When WAs2 (C2/m) is measured, a = 9.079, b = 3.318, c = 7.692 Å (on the paper's own axes). When monoclinic WAs₂ (tungsten diarsenide) in C2/m is calculated with r²SCAN, the unit cell dimension a is 9.078 Å, the b-axis length is 3.349 Å and the c lattice constant is 7.712 Å.